Formula  Symmetry  System  Functional  Remark  Result  experimental value
barium chromate  Pnma  -  PBE  -  lattice constant a 9.132 Å; lattice constant b 5.677 Å; lattice constant c 7.415 Å  a = 9.103, b = 5.526, c = 7.337 Å (diffraction, on the paper's own axes)
SiN1.333 glass  -  hydrogen in an interstitial position (H_i), average over sites  HSE06  this method missed its lab check in oxides; a learned potential made the glass; only 1 of 12 sites gave a value  vertical level above valence band (charge -1 to 0) 0.01 eV; vertical level below conduction band (charge -1 to 0) 3.91 eV  -
zirconium(IV) nitride  Fd-3m  -  r2SCAN  -  electron Frohlich coupling 0.816; electron polaron binding 61 meV; electron polaron mass 0.40 m_e; hole Frohlich coupling 1.20; hole polaron binding 90 meV; hole polaron mass 0.89 m_e  -
ScRhCu2  I4/mmm  -  r2SCAN  -  electrons per atom (filled shells, Sc 3d) 2.0; band centre from the Fermi level (filled shells, Sc 3d) -2.49 eV; electrons per atom (filled shells, Rh 4d) 8.6; band centre from the Fermi level (filled shells, Rh 4d) -2.33 eV; electrons per atom (filled shells, Cu 3d) 9.7; band centre from the Fermi level (filled shells, Cu 3d) -2.79 eV  -
Zr24.3Si7.1Al2.4O66.3 glass  -  -  r2SCAN with HSE06's shift  a learned potential made the glass  computed Tauc gap 5.29 eV; refractive index at 633 nm 2.020  -
vanadium-gallium  Cmcm  -  r2SCAN  -  mean interband ε2 from 800 to 2500 nm 46  -
Sc2WC3  Pbam  -  r2SCAN  -  interband ε2 (3 eV) 10; interband ε2 (5 eV) 8.7  -
Ti4CO5  C2/m  -  r2SCAN+U  -  plasma frequency 2.52 eV; rms Fermi velocity 2.97 ×10⁵ m/s; resistivity times mean free path 27.7 ×10⁻¹⁶ Ω m²; lowest plasma frequency 1.06 eV; highest plasma frequency 3.32 eV; resistivity times mean free path along best axis 16.3 ×10⁻¹⁶ Ω m²  -